Reported measurements

compound & method & volume of the conventional unit cell [Å³] \\
\hline
H9CN5Cl2 (P21/c, Z = 4, 293 K, diffraction) & experiment & 661.3 \\
RbAuBr3 (C2/m, 20 atoms per cell, diffraction) & experiment & 678.5 \\